* Cs<sub>2</sub>Ce<sub>2</sub>S<sub>5</sub> in No. 64: HSE06 calculated direct band gap 1.46 eV, calculated fundamental gap including spin–orbit effects 1.29 eV, calculated smallest direct gap including spin–orbit coupling (SOC) 1.29 eV
* monoclinic hafnium(IV) fluoride: HSE06 calculated direct band gap 7.90 eV, calculated fundamental gap including spin–orbit effects 7.78 eV, calculated smallest direct gap including spin–orbit coupling (SOC) 7.88 eV
* CaSc<sub>2</sub>Te<sub>4</sub> in No. 10: HSE06 calculated direct band gap 0.85 eV, calculated fundamental gap including spin–orbit effects 0.54 eV, calculated smallest direct gap including spin–orbit coupling (SOC) 0.54 eV
* ordered Mg<sub>0.5</sub>Zn<sub>0.5</sub>O in No. 33: HSE06 calculated direct band gap 3.89 eV, calculated fundamental gap including spin–orbit effects 3.88 eV; vs measured: Mg0.5Zn0.5O (alloy): band gap = 4.5 eV (film, metastable solid solution); Mg0.5Zn0.5O (alloy, P63mc): band gap = 4.5 eV (film)
* Co<sub>7</sub>(TeO<sub>3</sub>)<sub>4</sub>Br<sub>6</sub> in No. 15: r2SCAN+U calculated direct band gap 2.88 eV, calculated fundamental gap including spin–orbit effects 2.86 eV
* GaCr2Ti2S8 in Imm2: HSE06 calculated direct band gap 1.39 eV
* Rb3ScCr2S6 in C2/m: HSE06 calculated direct band gap 2.80 eV
* MnCN2 in R-3m: HSE06 calculated direct band gap 3.83 eV
* Ga<sub>5</sub>As<sub>3</sub>Te<sub>3</sub> in No. 7: HSE06 calculated direct band gap 0.67 eV, calculated fundamental gap including spin–orbit effects 0.56 eV
* lanthanum fluoride selenide in No. 194: HSE06 calculated direct band gap 3.46 eV, calculated fundamental gap including spin–orbit effects 2.94 eV, calculated smallest direct gap including spin–orbit coupling (SOC) 3.40 eV; vs measured: LaSeF (P4/nmm): band gap = 2.2 eV
* K<sub>2</sub>NiMo<sub>2</sub>O<sub>8</sub> in No. 64: HSE06 calculated direct band gap 4.77 eV
* CoPaNpS<sub>4</sub> in No. 2: HSE06 calculated direct band gap 1.15 eV
* Zn2SnGeAs4 in I-4: HSE06 calculated direct band gap 0.83 eV, crystal density 5.35 g/cm^3, energy above the convex hull of competing phases 5 meV/atom
* Ba<sub>2</sub>CaOs<sub>3</sub>O<sub>12</sub> in No. 5: HSE06 calculated direct band gap 1.45 eV
* Pb<sub>2</sub>VO<sub>2</sub>(SeO<sub>3</sub>)<sub>2</sub>Cl in No. 4: HSE06 calculated direct band gap 2.62 eV, calculated fundamental gap including spin–orbit effects 2.49 eV, calculated smallest direct gap including spin–orbit coupling (SOC) 2.63 eV; vs measured: Pb2VO2(SeO3)2Cl (monoclinic): band gap = 2.41 eV
* Rb<sub>4</sub>Hf<sub>2</sub>(O<sub>2</sub>)F<sub>10</sub> in No. 71: HSE06 calculated direct band gap 6.35 eV
* C8H18Cl3O5Pr in P-1: HSE06 (remark: 4f levels left out) calculated direct band gap 6.57 eV
* Ba<sub>3</sub>LaIrO<sub>6</sub> in No. 167: HSE06 calculated direct band gap 3.14 eV, calculated fundamental gap including spin–orbit effects 2.76 eV, calculated smallest direct gap including spin–orbit coupling (SOC) 2.87 eV
* RbNa<sub>2</sub>BS<sub>3</sub> in No. 59: r2SCAN+rVV10 calculated direct band gap 2.95 eV
* MgInNpCl<sub>6</sub> in No. 163: r2SCAN+rVV10 calculated direct band gap 1.98 eV, calculated fundamental gap including spin–orbit effects 1.78 eV
* orthorhombic germanium(IV) sulfide: MS2 (remark: it relaxed far from the starting structure) calculated direct band gap 3.07 eV
* titanium borate in No. 15: HSE06 calculated direct band gap 2.74 eV
* δ-zinc dicyanoaurate in No. 15: HSE06 calculated direct band gap 3.71 eV, calculated fundamental gap including spin–orbit effects 3.52 eV, calculated smallest direct gap including spin–orbit coupling (SOC) 3.52 eV
* DyTeI in No. 59: r2SCAN+rVV10 (remark: 4f levels left out) calculated direct band gap 1.64 eV, calculated fundamental gap including spin–orbit effects 1.38 eV, calculated smallest direct gap including spin–orbit coupling (SOC) 1.40 eV
* SrBeAsF in No. 129: HSE06 calculated direct band gap 1.80 eV, calculated fundamental gap including spin–orbit effects 1.69 eV, calculated smallest direct gap including spin–orbit coupling (SOC) 1.69 eV
* LiAuO<sub>2</sub> in No. 98: HSE06 calculated direct band gap 3.24 eV, calculated fundamental gap including spin–orbit effects 3.03 eV, calculated smallest direct gap including spin–orbit coupling (SOC) 3.06 eV
* KHgIBr2 in P21/m: HSE06 calculated direct band gap 3.01 eV, calculated fundamental gap including spin–orbit effects 2.89 eV, calculated smallest direct gap including spin–orbit coupling (SOC) 2.89 eV
* CoPtSbO6 in P42nm: r2SCAN+U calculated direct band gap 0.84 eV, calculated fundamental gap including spin–orbit effects 0.80 eV
* VTc<sub>2</sub>O<sub>9</sub> in No. 36: HSE06 calculated direct band gap 2.16 eV
* Sn(NH3)ICl in P-1: HSE06 calculated direct band gap 3.61 eV
* Mg<sub>2</sub>Mo<sub>3</sub>O<sub>8</sub> in No. 186: r2SCANh calculated direct band gap 2.78 eV, crystal density 5.47 g/cm^3, energy above the convex hull of competing phases -70 meV/atom
* Cs2TcOBr5 in I4mm: r2SCAN+rVV10 calculated direct band gap 0.79 eV